PBE run on sodium beryllate (Na2BeO2) [Ibam] finished: mass density = 2.73 g cm⁻³, decomposition energy (negative if stable) = 17 meV/atom, E_coh per atom = 4.30 eV/atom
LDA run on AlB2-type VB2 [P6/mmm], at 5 GPa finished: V/N = 7.4 Å^3/atom; vs measured: VB2 (P6/mmm) at ambient pressure: volume 7.93 Å³/atom (295 K, diffraction)
LDA (VWN) run on BiSbSe2Te [P2/m] finished: computed minimum direct energy gap = 0.232 eV; vs measured: BiSbSe2Te (tetradymite solid solution, R-3m): band gap 0.3 eV (77 K, scanning tunneling spectroscopy)
AM05 run on 3R-silver indium oxide (remark: doubtful: the gap is so narrow that the bands may be inverted) finished: conduction-band effective mass = 0.27 m0
LDA run on rock-salt barium telluride, +1% (110) biaxial strain finished: hole effective mass (harmonic mean over directions) = 0.357 m0, energy relative to the unstrained structure = 1.540 meV/atom, mean in-plane stress (negative in compression) = 0.623 GPa
r2SCAN+rVV10 run on Chevrel-phase SnMo6Se8 finished: formation energy = -0.57 eV/atom
r2SCAN+U run on copper chromium fluoride (CuCrF4) [Cmmm] finished: V/N = 12.0 Å^3/atom
r2SCAN+rVV10 run on cesium gold thallium phosphide (CsAu3Tl2P2) [R-3m] finished: total magnetic moment per atom = 0.00 μB per atom
PBEsol run on niobium molybdenum oxide (NbMo2O6) [P4_2/mnm] finished: mass density = 6.28 g cm⁻³, N(E_F) = 0.37 per eV per atom
r²SCAN run on vacancy-ordered double perovskite Rb2SnCl6 [Fm-3m] finished: formation energy = -1.74 eV/atom; vs measured: formation enthalpy -1529 kJ/mol, or -1.761 eV/atom (single crystal, 298 K)
PET-OMat-S (machine-learned potential) run on hafnium titanium nitride (HfTi3N2) [Amm2] finished: min. optical phonon freq. at Γ (imag. as negative) = 62.30 1/cm
r²SCAN run on CsLiWO4 [F-43m] finished: mass density = 4.28 g cm⁻³, decomposition energy (negative if stable) = 6 meV/atom, E_coh per atom = 5.50 eV/atom
WC run on ScAlAs2 [P4/mmm] finished: formation energy = -0.75 eV/atom
r2SCAN+rVV10 run on thallium copper telluride (Tl3Cu2Te6) [I4/mmm] finished: formation energy = -0.15 eV/atom
r2SCAN+U run on rubidium sodium manganese chloride (Rb2NaMnCl6) [P2_1/c] finished: largest site-resolved magnetic moment = 3.80 μ_B, magnetization = 0.17 T, ferromagnetic stabilization energy relative to the lowest competing magnetic order = 5 meV per magnetic atom
PET-MAD-S 1.6 (machine-learned potential) run on Hf2WCN2 [P3m1] (remark: without LO-TO splitting) finished: maximum zone-center phonon frequency (no LO-TO splitting) = 712 1/cm
PBEsol run on NaNCO [R3m], under 2.5 GPa pressure finished: hole effective mass (harmonic mean over directions) = 2.189 m0, elastic stiffness c11 = 47.82 GPa, elastic stiffness c12 = 23.80 GPa, elastic stiffness c13 = 34.72 GPa, elastic stiffness c33 = 123.5 GPa
r²SCAN run on AsPO4 [P21] finished: electronic dielectric constant = 3.30, frequency of the lowest-lying optic mode at the zone centre = 66 1/cm, maximum zone-center phonon frequency with LO-TO splitting = 1239 1/cm
HSE06 run on strontium calcium manganese antimonide (SrCaMnSb2) [Cc] finished: total magnetic moment per atom = 0.00 μB per atom
PBE run on strontium cobalt hydride (Sr2CoH6) [Fm-3m] finished: DOS near E_F (about ±0.2 eV) = 0.182 states/eV per atom
PBE+D3(BJ) run on hafnium zirconium tin sulfide (HfZrSn2S8) [P3m1], +1.6% biaxial strain parallel to (0001), zero out-of-plane strain finished: computed minimum direct energy gap = 1.547 eV
r²SCAN run on Ba2AcTaO6 [I4/m] finished: mass density = 7.71 g cm⁻³, E_coh per atom = 6.58 eV/atom
PBEsol, from the optical spectrum run on sodium barium platinum phosphide (NaBaPt2P2) [P-6m2], wavelength: 532, thickness: 10 finished: free-carrier plasma frequency ω_p = 5.06 eV
r2SCAN+rVV10 run on lutetium yttrium telluride (Lu3YTe6) [C2/m] finished: V/N = 33.1 Å^3/atom